Computed values

We ran r2SCAN on Sn4Cu3NiCa2 [P-4m2] and found that its reflectance (450 nm) is 47 %, its reflectance (550 nm) is 43 %, its reflectance (633 nm) is 61 % and its reflectance (650 nm) is 63 %.

We ran r2SCAN on BiVO4 [Pbcn] and found that its volume is 13.3 Å³ per atom. In experiments on it, the volume is 13.51 Å³/atom (diffraction).

We ran r2SCAN+rVV10 on C11H13N3O8 [P-1] and found that its hole mass (along a) is 1.5 m_e and its hole mass (at 4° from c) is 22 m_e.

We ran r2SCAN with HSE06 band edges on the H interstitial (H_i) in YTbRb2O4 [P-3m1] (remark: 4f levels left out) and found that its transition level above valence band (+1/-1) is 3.57 eV and its transition level below conduction band (+1/-1) is 1.74 eV.

We ran r2SCAN+U on SrNi2As2O8 [R-3] and found that its bulk over shear modulus is 1.61, its longitudinal sound speed is 5.13 km/s, its transverse sound speed is 2.99 km/s, its mean sound speed is 3.32 km/s, its Debye temperature is 430 K and its minimum lattice thermal conductivity is 1.2 W/(m K).

When Ba2FeInO6 [Fm-3m] is calculated with r2SCAN+U, the electrons per atom (filled shells, Ba 5p) is 5.9, the band centre from the Fermi level (filled shells, Ba 5p) is -10.07 eV, the electrons per atom (filled shells, Fe 3d) is 5.6, the band centre from the Fermi level (filled shells, Fe 3d) is -5.43 eV, the electrons per atom (filled shells, In 5s) is 0.5 and the band centre from the Fermi level (filled shells, In 5s) is -5.63 eV.

When NiSr3Ba [I4mm] is calculated with r2SCAN+rVV10, the bulk modulus is 15 GPa.

We ran HSE06 + spin-orbit coupling on negative charge carriers (e⁻) in NaH2AsO4·H2O [P21/m] and found that its Seebeck coefficient at 900 K (doping 1e+18 per cm³) is -557 μV/K, its Seebeck coefficient at 900 K (doping 1e+19 per cm³) is -360 μV/K and its Seebeck coefficient at 900 K (doping 1e+20 per cm³) is -175 μV/K.

We ran HSE12s on AlCuY2 [P4/mmm] and found that its lowest optical phonon at the zone centre (negative if imaginary) is 105.4 cm⁻¹.

We ran r2SCAN on W2UK2O10 [Pnma] and found that its electrons per atom (filled shells, K 3p) is 6.0, its band centre from the valence band top (filled shells, K 3p) is -11.21 eV, its electrons per atom (filled shells, U 6d) is 1.6, its band centre from the valence band top (filled shells, U 6d) is -3.21 eV, its electrons per atom (filled shells, U 5f) is 2.6 and its band centre from the valence band top (filled shells, U 5f) is -1.73 eV.

When B2S2O9 [C2] is calculated with r2SCAN+rVV10 and r2SCAN, the largest longitudinal e is 0.19 C/m², the largest longitudinal d is 2.1 pC/N, the largest shear d is 3.1 pC/N, the size of hydrostatic d is 3.1 pC/N, the largest longitudinal g is 54.3 mV m/N and the largest thickness coupling k2 is 0.7 %.

When Mg2ZnCd3O6 [P1] is calculated with r2SCAN (remark: doubtful), the static dielectric constant is 8.5.